ε-FeSi [P213] (at 16 GPa) was studied in DFT (PBEsol), where its bulk modulus K equals 313 GPa. When FeSi (B20, P213) at ambient pressure is measured, the bulk modulus is 176 GPa (single crystal, single-crystal X-ray diffraction).